CuIrSr (space group Imma); DFT-r2SCAN; cell volume per atom: 18.6 Å3/atom
ordered GaAs0.5P0.25Sb0.25 (space group I-4); DFT-PBEsol; cell volume per atom: 23.3 Å3/atom
V2Y2O7 (space group P-1); r2SCAN+U; cell volume per atom: 14.5 Å3/atom
In2PtGeS5 (space group Cmcm); r2SCAN+rVV10; cell volume per atom: 20.5 Å3/atom
YBaSe2F (space group P4/mmm), (001) biaxial strain, ε = -1%; BEEF-vdW; cell volume per atom: 27.5 Å3/atom
Hg2LaKCl8 (space group P-1); r2SCAN+rVV10; cell volume per atom: 29.9 Å3/atom
Y0.35La0.65NbO4 (space group C2/c), random-alloy phase; DFT-r2SCAN; cell volume per atom: 13.4 Å3/atom
Co4Zr3Ge4 (space group Immm), (001) biaxial strain, ε = -2.4%; r2SCAN+rVV10; cell volume per atom: 14.2 Å3/atom
La4ZnNi3O10 (space group P-1); PET-OMat-S (machine-learned potential); cell volume per atom: 13.5 Å3/atom
IBr3 (space group P-1), at 1 GPa; rev-vdW-DF2; cell volume per atom: 31.9 Å3/atom
ordered Sc0.8In0.2N (space group I4/m); MS1; cell volume per atom: 11.8 Å3/atom
ordered In0.5Ga0.5Br2 (space group P2/c); r2SCAN+rVV10; cell volume per atom: 33.1 Å3/atom
CaNa4Si2Te6 (space group C2); r2SCAN+rVV10; cell volume per atom: 30.1 Å3/atom
Cu2Ni3Ir (space group P-3m1); DFT-r2SCAN; cell volume per atom: 11.6 Å3/atom
MgIn2GeN4 (space group Pmn21); r2SCAN+rVV10; cell volume per atom: 13.5 Å3/atom
CoNi4Au3 (space group Cmmm); HISS (remark: doubtful: the cell isn't fully relaxed); cell volume per atom: 14.4 Å3/atom
Pd3BaAsP (space group Cmcm); DFT-r2SCAN; cell volume per atom: 21.9 Å3/atom
PrV2O6(IO3) (space group Pbcm); DFT-r2SCAN; cell volume per atom: 14.3 Å3/atom [experiment: volume 14.07 Å³/atom (100 K, diffraction)]
SnAuRh2 (space group Fm-3m); DFT-r2SCAN; cell volume per atom: 16.1 Å3/atom
MgLi2SiSe4 (space group I-42m); DFT-r2SCAN; cell volume per atom: 23.5 Å3/atom
Nb3Ag2TeSe6 (space group Amm2); DFT-r2SCAN; cell volume per atom: 22.4 Å3/atom
Cd4HgTe5 (space group R3m); WC; cell volume per atom: 33.9 Å3/atom
Ga2Ir3Sc (space group Cmmm); DFT-r2SCAN; cell volume per atom: 14.7 Å3/atom
GaLa3P4 (space group P2_1/m); r2SCAN+rVV10; cell volume per atom: 24.4 Å3/atom
Al2SSe2 (space group I4_1md), at a pressure of 4 GPa; DFT-r2SCAN; cell volume per atom: 24.4 Å3/atom
BeSr3N2O (space group P4/mmm); MACE-MPA-0 (machine-learned potential); cell volume per atom: 17.3 Å3/atom
CsMgAgS2 (space group Cmme); HISS+SOC; cell volume per atom: 27.9 Å3/atom
Mg2BaGeSi (space group I4mm); DFT-r2SCAN; cell volume per atom: 24.3 Å3/atom
AlHfAu2 (space group P6_3/mmc); DFT-r2SCAN; cell volume per atom: 18.2 Å3/atom
W5Ag (space group Cmmm), -2% biaxial strain in the (001) plane; DFT-r2SCAN; cell volume per atom: 15.8 Å3/atom
alpha-Mg2C3, at a pressure of 6 GPa; DFT-r2SCAN; cell volume per atom: 11.8 Å3/atom
Ru3V5 (space group Cmmm); DFT-r2SCAN; cell volume per atom: 13.2 Å3/atom